[r2SCAN] K6O2Se in P-31m: mean atomic volume = 32.0 Å3/atom
[r2SCAN] MoIr1−xRhx (x = 0.767) in #51, random solid solution: mean atomic volume = 14.5 Å3/atom
[r2SCAN] triclinic AgAuHF6 in #1: mean atomic volume = 13.9 Å3/atom
[r2SCAN] SrMg5P4 in P-3m1: mean atomic volume = 21.2 Å3/atom
[r2SCAN] TaPt2Be in P4/mmm: mean atomic volume = 13.7 Å3/atom
[r2SCAN] tetragonal Ag(BF4)F in #85: mean atomic volume = 12.6 Å3/atom [expt.: volume = 12.86 Å³/atom (diffraction)]
[r2SCAN+rVV10] orthorhombic Cs2LiTlBi2 in #72: mean atomic volume = 38.9 Å3/atom
[r2SCAN+rVV10] Zn2PN3 in Cmc21: mean atomic volume = 10.4 Å3/atom